Simulation summary

1. Co₇La₂ (R-3m): r2SCAN maximum on-site magnetic moment 1.88 Bohr magnetons, saturation magnetization 0.81 T, unsigned degree of spin polarisation at EF 69 % [measured: Co7La2 (P63/mmc): saturation moment per atom = 0.733 μB]
2. NbK₄O₄ (I-4): r2SCAN theoretical density 2.18 g cm⁻³, cohesive energy 4.39 eV/atom
3. GaNH₂ (P3m1): HSE06 with spin-orbit coupling ΔE_valley (VBM, HSE06) 0.000 meV
4. ordered Na₀.₂₅Li₀.₇₅Cl (Pm-3m): PBEsol G_Hill 20.69 GPa, E_Hill 51.19 GPa, max. Γ phonon freq. (computed cell) 283.7 1/cm, formation energy referenced to the Fm-3m phases of LiCl and NaCl 33.35 meV atom⁻¹, Voigt-Reuss-Hill Poisson ratio ν_VRH 0.237, vL (polycrystal) 5.283 km s⁻¹
5. Cu₂SiSe₃ (Cc): r2SCAN formation enthalpy -0.4 eV/atom
6. praseodymium oxyselenide (Pr₂O₂Se) (Amm2): r2SCAN formation enthalpy -3.2 eV/atom
7. Ga₂Cu₂Y (I4/mmm): r2SCAN energy relative to the most stable decomposition products 9 meV atom⁻¹
8. hexagonal perovskite rubidium nickel chloride: r2SCAN+rVV10 bulk modulus B0 24 GPa
9. NbWMoNi (F-43m): MACE-MPA-0 (machine-learned potential) lowest zone-center optical phonon frequency (negative if imaginary) 117.6 1/cm
10. OsGe (P2₁3), spin-restricted: r2SCAN formation enthalpy 0.1 eV/atom
11. Bi₂Si₆O₁₅ (P6₃/m): PBE0 volume per atom 14 Å³/atom
12. AgCa₂Si₃ (Fmmm): r2SCAN with the coupling to phonons electronic heat capacity coefficient γel (r2SCAN functional) 2.05 mJ/(mol K²)
13. PtLi (P-6m2): PBEsol average Fermi velocity 8.698 10⁵ m/s, intraband plasma frequency ωp (isotropic average) 6.860 eV, bare in-plane plasma frequency ωp,ab 8.048 eV, intraband plasma energy for polarisation parallel to the c axis 3.411 eV, ρ0λ averaged over transport directions 9.698 10⁻¹⁶ Ω m², basal-plane resistivity scaling figure of merit (ρ0λ) 7.249 10⁻¹⁶ Ω m²
14. TiSiC₂ (P3m1), under uniaxial strain of +2.25% in the [11-20] direction, other dimensions fixed: PBEsol electron effective mass m* 0.27 m0
15. cubic barium stannate (Pm-3m), pressurized to 5 GPa: PBE volume per atom 14 Å³/atom [measured: BaSnO3 (Pm-3m) at ambient pressure: volume = 13.87 Å³/atom (diffraction)]
16. W₂In₂O₇ (P-1): r2SCAN with independent particles and HSE06's gap, at long wavelengths static birefringence Δn (IPA) 0.449, independent-particle refractive index in the long-wavelength limit 2.45
17. WCoP2 (P63/mmc): r2SCAN bulk modulus B0 229 GPa
18. Ge3Si3N8 (C2): PBEsol static εr 11
19. Ir₃TiB (Pm-3m): r2SCAN average C_abs/V of a small sphere in water (λ = 700–1350 nm) 4.8 μm² per μm³, average C_abs/V of a small sphere in water (λ = 400–700 nm) 6.1 μm² per μm³
20. MnLiN (P4/nmm): r2SCAN calculated smallest valence-to-conduction band separation at the same k-point 0.96 eV
21. zinc chloride (ZnCl₂) (I-42d), spin-restricted: r2SCAN theoretical density 2.92 g cm⁻³, cohesive energy 2.74 eV/atom [measured: ZnCl2 (phase not stated): cohesive energy = 789.14 kJ/mol (enthalpy of atomisation at 298.15 K); ZnCl2 (α, I-42d): density = 2.91 g/cm³]
22. zinc-blende ZnTe: HSE06 calculated bandgap 2.2 eV [measured: band gap = 2.39 eV (2 K)]
23. FeGe3O8 (Cmmm): r2SCAN+U total magnetic moment per atom 0.0 μB per atom
24. Al₈Fe₄Mo (I4/mmm): r2SCAN theoretical density 5.00 g cm⁻³, cohesive energy 4.31 eV/atom, total density of states (TDOS) at EF 0.417 per eV per atom
25. Ga₆TeSe₃S₂, 2D sheet: BLYP+D3 (remark: doubtful) IP 5.6 eV
26. Ta8CoTe (Cmcm): r2SCAN+rVV10 total magnetic moment per atom 0.0 μB per atom
27. ordered Hf₀.₅Ti₀.₅B₂ (P6/mmm): PBEsol phonon-limited electrical resistivity at 300 K in the lowest-resistivity direction 5.15 μΩ cm, electrical resistivity anisotropy ratio (max/min) 1.51, phonon-limited electrical resistivity at 77 K from the Ziman formula 0.30 μΩ cm, temperature coefficient of the phonon-limited resistivity at 300 K 0.53 % per K, Drude scattering time τ at 300 K 51.2 fs, ħω_p (PBEsol) 4.05 eV
28. AgAl (P3m1): PBEsol theoretical density 6.855 g cm⁻³, average distance from each atom to its closest neighbor 2.720 Å, lattice constant a 2.926 Å, c-axis lattice parameter 8.811 Å, average of the 12 shortest interatomic distances from the Ag site 2.866 Å
29. GaYS₂ (R3m): G0W0 with the Wannier-Mott model (from r2SCAN) lowest direct exciton energy (G0W0+BSE) 3.08 eV
30. AlNpB₄ (Pbam): r2SCAN theoretical density 8.26 g cm⁻³, energy relative to the most stable decomposition products 27 meV atom⁻¹, cohesive energy 5.92 eV/atom, total density of states (TDOS) at EF 0.22 per eV per atom
31. P-doped Ge wafer (1×10¹⁷ at./cm³) with a 30 nm Ga-doped surface layer (4×10²⁰ at./cm³) after thermal processing at 550 °C for 4000 sec: VASP (r2SCAN) with the Fermi model active dopant conc. (surface) 37.9 10¹⁹ cm⁻³
32. MnCo3B4 (Pmm2): r2SCAN volume per atom 8 Å³/atom